DFT (r2SCAN) gives BaPd2SnSb (P4/nmm) an average QTAIM atomic volume of Ba of 26.2 Å^3, an average QTAIM atomic volume of Pd of 23.4 Å^3, an average QTAIM atomic volume of Sn of 24.6 Å^3 and an average QTAIM atomic volume of Sb of 26.1 Å^3.
DFT (r2SCAN) gives CrAlSc$_2$S$_6$ (R3, #146) a valence band effective density of states N$_v$ at 300 K of 1.4e+19 per cm³, a ΔE to next VB (same spin) of 0.11 eV and a splitting between the highest spin-up and highest spin-down valence states of 0.02 eV.
DFT (r2SCAN) predicts that HfMo2Fe9 (R-3m) has a saturation magnetization of 1.53 T and a spin polarisation P(E$_F$) of 19 %.
r²SCAN+rVV10 with HSE06 band edges predicts that $\mathrm{In_{Cd}}$ in Cd$_4$TeSe$_3$ (Pmm2, #25) (Wyck. 1a, frac. coords. 0 0 0, most defect-favoring growth limit) has a ΔE$_f$(q = +1) with the Fermi energy at the VBM of -0.95 eV and a ΔE$_f$(q = 0) with the Fermi energy at the VBM of 0.32 eV.
DFT (r2SCAN) predicts that double perovskite RuLa$_2$NaO$_6$ has a magnetic moment of 0.0 μ_B/atom.
DFT (r2SCAN) predicts that Sc3Hf2TaN6 (C2/m) (remark: metallic, and in good metals electrons carry most of the heat) has a bulk/shear modulus ratio of 1.40, a v$_l$ of 7.31 km s⁻¹, a shear sound velocity of 4.42 km s⁻¹, an average sound velocity of 4.88 km s⁻¹, a Debye temperature (Θ$_D$) of 649 K and a minimum phonon thermal conductivity of 1.8 W/mK.
DFT (r2SCAN) gives the (100) surface of thiospinel CuTi2S4 (Fd-3m) (ending in Cu over Ti2S4) a work function φ of 4.9 eV.
DFT-PBEsol predicts that La$_2$CdSiO$_6$ (R$\bar{3}$, #148) (at the lattice parameters of MgLa$_2$SiO$_6$) (remark: without LO-TO splitting) has a maximum zone-center phonon frequency (no LO-TO splitting) of 850 cm^-1.
Stillinger-Weber (force field) gives ZnCdSeTe (P3m1, #156) (under biaxial strain of -3% in the (0001) plane) a lowest zone-center optical phonon frequency (negative if imaginary) of 40.60 cm^-1.
r²SCAN+rVV10 gives Ga$_2$InYBr$_6$ (R3, #146) an energy above the convex hull of 111 meV atom⁻¹, a cohesive energy per atom of 3.35 eV/atom and a mass per unit volume of 3.96 g/cm3.
DFT-PBEsol gives In$_3$Ru$_7$ (C2/m, #12) a compression modulus of 221 GPa.
hybrid DFT (HSE06) predicts that InZnPTe (Pmn2$_1$, #31) has a calculated E$_{gap}$ of 1.7 eV.
DFT (r2SCAN) predicts that Mg5Ga2Sn (I4/mcm) has a reflectance at 450 nm of 70 %, a reflectance at 550 nm of 67 %, a reflectance at 633 nm of 66 % and a reflectance at 650 nm of 66 %.
r²SCAN+rVV10 predicts that $\mathrm{Vac_{Ba}}^{0}$ (12-fold site) in BaBr$_2$F$_8$ (I$\bar{4}$, #82) (periodic cell with 44 atoms) has a M$_{tot}$ per cell of 2 Bohr magnetons and a maximum site-projected spin moment of 0.101 Bohr magnetons.
r²SCAN and r²SCAN+rVV10 gives SnSrS$_2$ (Cm, #8) (remark: has imaginary modes) an ε$_∞$ of 9.87, a real part of the refractive index of 3.14, a n$_{max}$ − n$_{min}$ of 0.667, a below-gap reflectance of 0.267, an electronic polarisability of 18.7 Å³ per formula unit and a maximum polar LO phonon wavenumber of 286 cm^-1.
DFT (r2SCAN) predicts that Zr$_2$ScGe$_2$ (P4/mbm, #127) has a Sc 3d partial density of states at the Fermi level per eV per Sc atom of 0.80, a Zr 4d partial density of states at the Fermi level per eV per Zr atom of 0.76, a Ge 4s partial density of states at the Fermi level per eV per Ge atom of 0.005 and a Ge 4p partial density of states at the Fermi level per eV per Ge atom of 0.094.
r²SCAN+rVV10 gives Ti$_2$ZrSe$_6$ (C2/m, #12) a monolayer electron affinity of 5.43 eV, a single-layer thickness (outermost atoms, center to center) of 3.14 angstrom, a layer strain upon isolation from the bulk of 0.0 %, a repeat distance per layer in the bulk of 6.30 angstrom and a d$_{min}$ (interlayer, atom to atom) of 3.71 angstrom.
PET-OMAD-S+D3(BJ) (machine-learned potential) gives Ca$_4$Ba$_2$SeTe$_5$ (C2/m, #12) a Hill-averaged shear modulus G$_H$ of 23.70 GPa, a Young's modulus (Voigt–Reuss–Hill average) of 59.73 GPa, a max. Γ phonon freq. (computed cell) of 208.5 cm^-1, a Poisson's ratio ν$_H$ in the Hill approximation of 0.260, a longitudinal sound speed in the polycrystalline material of 3.835 km s⁻¹ and a polycrystalline transverse sound velocity of 2.184 km s⁻¹.
DFT (r2SCAN) gives Y$_2$SrO$_4$ (Fd$\bar{3}$m, #227) a bulk/shear modulus ratio of 2.83, a v$_l$ of 6.05 km s⁻¹, a shear sound velocity of 2.96 km s⁻¹, an average sound velocity of 3.33 km s⁻¹, a Debye temperature (Θ$_D$) of 388 K and a minimum phonon thermal conductivity of 1.0 W/mK. Experimentally, Y2SrO4 (Pnma) has a longitudinal speed of sound of 6.175 km/s (polycrystal, 99% dense, ultrasonic pulse-echo), a transverse speed of sound of 3.479 km/s (polycrystal, 99% dense, ultrasonic pulse-echo) and a Debye temperature of 471 K (polycrystal, 99% dense, from elastic constants, from ultrasonic speeds of sound).
r²SCAN+U gives Mn$_3$P$_4$O$_{14}$ (P$\bar{1}$, #2) a stiffness matrix element C$_{45}$ of 13.4 GPa, a stiffness matrix element C$_{46}$ of 5.5 GPa and a stiffness matrix element C$_{56}$ of 10.4 GPa.
DFT (r2SCAN) predicts that a (0 0 1)-oriented surface of RhCu$_2$SiTe$_4$ (I$\bar{4}$2m, #121) has a surface energy σ of 0.2 J/m².
r²SCAN+rVV10 with HSE06 band edges gives N on Se's site in Ag2CdSnSe2S2 (Fmm2) a number of unpaired electrons per defect of charge 0 of 1 and a number of unpaired electrons per defect of charge -1 of 0.00.
DFT (r2SCAN) gives CrPd2 (Pnma) a number of 3d electrons per chromium atom in filled states of 4.8, a chromium 3d band centre (filled states only, Fermi level at zero) of -1.82 eV, a number of 4d electrons per palladium atom in filled states of 9.3 and a palladium 4d band centre (filled states only, Fermi level at zero) of -2.97 eV.
DFT (r2SCAN) gives Ga$_2$CaO$_4$ (P2$_1$/c, #14) a stiffness matrix element C$_{44}$ of 35.1 GPa, a stiffness matrix element C$_{55}$ of 44.9 GPa, a stiffness matrix element C$_{66}$ of 37.1 GPa, a stiffness matrix element C$_{15}$ of 2.4 GPa, a stiffness matrix element C$_{25}$ of -7.0 GPa and a stiffness matrix element C$_{35}$ of 8.7 GPa.
r²SCAN+U predicts that LiCrPO4 (P21/m) has an energy above the convex hull of 45 meV atom⁻¹ and a mass per unit volume of 3.48 g/cm3.
r²SCAN shifted to the HSE06 gap+SOC gives PbRb$_4$P$_2$Se$_8$ (Ibam, #72) a calculated offset of the absorption onset above the band gap of 0.15 eV, a direct absorption edge (α = 10 μm⁻¹) of 3.13 eV, an absorption coefficient at 589 nm from direct transitions of 0.00 per μm and an ideal solar cell efficiency η (thickness L = 0.5 μm, direct absorption) of 12.4 %.
DFT (r2SCAN) predicts that Tb$_3$ONSe$_2$ (C2/m, #12) (for T = 600 K) has a grain-interior phonon thermal conductivity parallel to a at 100 nm grain size of 1.4 W/mK, a b-axis κ$_{ph}$ within one 100 nm crystallite of 2.5 W/mK and an intragrain lattice thermal conductivity along c for a grain size of 100 nm of 1.2 W/mK.
DFT (r2SCAN) gives CuLuBaSe$_3$ (Cmcm, #63) a direction-averaged hole mass m$_h$ (harmonic mean) of 0.507 m₀.
r²SCAN+rVV10 gives MoBiS (C2/m, #12) an imaginary dielectric function ε$_2$ (interband only) at 0.5 eV of 13, an imaginary dielectric function ε$_2$ (interband only) at 0.75 eV of 7.9, an imaginary dielectric function ε$_2$ (interband only) at 1 eV of 9.6, an imaginary dielectric function ε$_2$ (interband only) at 1.25 eV of 13, an imaginary dielectric function ε$_2$ (interband only) at 1.5 eV of 18 and an imaginary dielectric function ε$_2$ (interband only) at 2 eV of 18.
DFT (r2SCAN) predicts that Ti$_2$Y$_2$Ge$_2$C (I4/mmm, #139) has a magnetic moment of 0.3 μ_B/atom.
r²SCAN+U predicts that EuLi$_2$GeO$_4$ (I$\bar{4}$2m, #121) has an average on-site plus induced spin moment μ$_s$ per Eu of 7 Bohr magnetons.
DFT (r2SCAN) gives AuCu$_2$Pd$_6$ (Fmmm, #69) an imaginary dielectric function ε$_2$ (interband only) at 3 eV of 9.5 and an imaginary dielectric function ε$_2$ (interband only) at 5 eV of 5.5.